crystal, space group, case, experiment, functional, remark, result
NiSi, P4/nmm, -, -, MS1, -, density of states N(E) averaged over approximately E_F ± 0.2 eV 0.269 states/eV per atom; average v_F 6.071 10⁵ m/s
SmPt2Zn2, P4/mmm, "+1.6% biaxial strain in the (110) plane, other dimensions held", -, DFT (r2SCAN), -, density of states N(E) averaged over approximately E_F ± 0.2 eV 0.882 states/eV per atom; degree of spin polarisation around E_F 60.46 %; average in-plane stress (σ_xx + σ_yy)/2 (tensile > 0) 3.960 GPa
L12 Fe3Ga, -, -1.5% uniaxial strain along [111], unstrained Fe3Ga (Fm-3m): ordered moment 1.7 μB (for Fe), MN15-L, -, density of states N(E) averaged over approximately E_F ± 0.2 eV 0.585 states/eV per atom; average v_F 3.630 10⁵ m/s; degree of spin polarisation around E_F -45.88 %; largest on-site spin moment 2.717 μB
LaZrPd2Ge2, P-3m1, -, -, DFT (PBEsol), -, density of states N(E) averaged over approximately E_F ± 0.2 eV 0.520 states/eV per atom
Mg3Pt2ZnSi2, P3m1, -, -, hybrid DFT (HSE06), -, density of states N(E) averaged over approximately E_F ± 0.2 eV 0.195 states/eV per atom
Fe2TlSe2, I4/mmm, -, -, hybrid DFT (HSE06), -, density of states N(E) averaged over approximately E_F ± 0.2 eV 0.328 states/eV per atom; degree of spin polarisation around E_F -49.71 %; largest on-site spin moment 3.253 μB
AuIn2, Fm-3m, +1.6% uniaxial strain along [111], -, HISS, -, density of states N(E) averaged over approximately E_F ± 0.2 eV 0.290 states/eV per atom; average v_F 14.05 10⁵ m/s; stress along the uniaxial loading direction (positive for tension) 0.734 GPa
Fe2CoPtNi2, P4mm, "-2.4% biaxial strain in the (110) plane, other dimensions held", -, PBEsol+SOC, -, density of states N(E) averaged over approximately E_F ± 0.2 eV 0.989 states/eV per atom; largest on-site spin moment 2.634 μB; maximum magnitude of the site-projected orbital moment 0.065 μB
Ta6RhPt5(001), Immm, 11.8 Å film, -, hybrid DFT (HSE06), -, density of states N(E) averaged over approximately E_F ± 0.2 eV 0.649 states/eV per atom
Sc2N, P-3m1, -, -, LAK, -, density of states N(E) averaged over approximately E_F ± 0.2 eV 0.886 states/eV per atom; average v_F 2.488 10⁵ m/s
TaNi3AlGa, P4mm, -, -, DFT (r2SCAN), -, density of states N(E) averaged over approximately E_F ± 0.2 eV 0.671 states/eV per atom
δ-Al3Ni2, -, -1% uniaxial strain along [11-20], -, HISS, -, density of states N(E) averaged over approximately E_F ± 0.2 eV 0.193 states/eV per atom; strain energy per atom 0.952 meV/atom; stress along the uniaxial loading direction (positive for tension) -2.296 GPa
Ta4C, I41/amd, on the lattice of V4C, -, AM05, -, density of states N(E) averaged over approximately E_F ± 0.2 eV 0.571 states/eV per atom
CoPt4Ni, P4/mmm, "+2.25% uniaxial strain along [100], other dimensions held", -, DFT (PBEsol), -, density of states N(E) averaged over approximately E_F ± 0.2 eV 1.230 states/eV per atom; degree of spin polarisation around E_F -47.48 %; largest on-site spin moment 2.025 μB; strain energy per atom 9.405 meV/atom; stress along the uniaxial loading direction (positive for tension) 9.250 GPa
La2Ni4CuSi3, P-4m2, -1.5% biaxial strain in the (110) plane, -, LDA+SOC, -, density of states N(E) averaged over approximately E_F ± 0.2 eV 0.689 states/eV per atom
Sn4SiGe3, Pmm2, +2.25% shear strain between [001] and [100], -, DFT (r2SCAN), -, density of states N(E) averaged over approximately E_F ± 0.2 eV 0.069 states/eV per atom; strain energy per atom 1.726 meV/atom; τ_shear 0.868 GPa
Co3Ni(10-10), P63/mmc, 8.5 Å film, -, hybrid DFT (HSE06), "doubtful: the cells may be in different spin or electronic states, so their differences needn't come from the stated change", density of states N(E) averaged over approximately E_F ± 0.2 eV 0.315 states/eV per atom; degree of spin polarisation around E_F -30.55 %; largest on-site spin moment 2.082 μB
L10 FeNi2Ga, I4/mmm, -, -, DFT (PBEsol), -, density of states N(E) averaged over approximately E_F ± 0.2 eV 0.810 states/eV per atom; average v_F 2.890 10⁵ m/s; degree of spin polarisation around E_F -55.12 %; largest on-site spin moment 2.568 μB; magnetocrystalline anisotropy per atom (positive favours an easy axis over an easy plane) 0.020 meV/atom; magnetocrystalline anisotropy energy density (positive for an easy axis) 0.282 MJ/m³
NbIr8, I4/mmm, "(110) surface, 17.4 Å film", -, hybrid DFT (HSE06), -, density of states N(E) averaged over approximately E_F ± 0.2 eV 0.742 states/eV per atom
NbMo7, P4/mmm, +1.2% shear strain between [100] and [001], -, optB88-vdW, -, density of states N(E) averaged over approximately E_F ± 0.2 eV 0.558 states/eV per atom
HfTiTa2Ge2(100), I4mm, 5.7 Å film, -, hybrid DFT (HSE06), -, density of states N(E) averaged over approximately E_F ± 0.2 eV 0.830 states/eV per atom
Mg2Ga2Al3(110), C2/m, 11.2 Å film, -, r²SCAN+D4, doubtful, density of states N(E) averaged over approximately E_F ± 0.2 eV 0.312 states/eV per atom
RuOCl2, Immm, at 2 GPa, -, r²SCAN+rVV10, -, density of states N(E) averaged over approximately E_F ± 0.2 eV 0.239 states/eV per atom; average v_F 7.365 10⁵ m/s
Ba2Cu3Al, Cm, -, -, DFT (r2SCAN), -, density of states N(E) averaged over approximately E_F ± 0.2 eV 0.649 states/eV per atom
Zr2CS MAX phase, P63/mmc, -1.5% biaxial strain in the (10-10) plane, -, revTPSS, -, density of states N(E) averaged over approximately E_F ± 0.2 eV 0.204 states/eV per atom
Ga5PBi3Sb, Imm2, -, -, WC, -, density of states N(E) averaged over approximately E_F ± 0.2 eV 0.102 states/eV per atom
Ba2SrIn2, P-3m1, -, -, HISS+SOC, -, density of states N(E) averaged over approximately E_F ± 0.2 eV 0.461 states/eV per atom
B19 WIr, Pmma, "+1.6% biaxial strain in the (001) plane, other dimensions held", -, hybrid DFT (HSE06), -, density of states N(E) averaged over approximately E_F ± 0.2 eV 0.497 states/eV per atom; average v_F 6.270 10⁵ m/s; strain energy per atom 21.29 meV/atom; average in-plane stress (σ_xx + σ_yy)/2 (tensile > 0) 13.87 GPa
Ti3NbMo4, P4/mmm, -, -, DFT (r2SCAN), -, density of states N(E) averaged over approximately E_F ± 0.2 eV 1.358 states/eV per atom
Zn2AuCu, P4/mmm, -, -, rev-vdW-DF2, -, density of states N(E) averaged over approximately E_F ± 0.2 eV 0.245 states/eV per atom; average v_F 12.23 10⁵ m/s
LaAg2Al3, P6/mmm, -, -, MS-PBEl, -, density of states N(E) averaged over approximately E_F ± 0.2 eV 0.287 states/eV per atom
Ti2NbZn3, P4/mmm, -, -, MS0, -, density of states N(E) averaged over approximately E_F ± 0.2 eV 0.858 states/eV per atom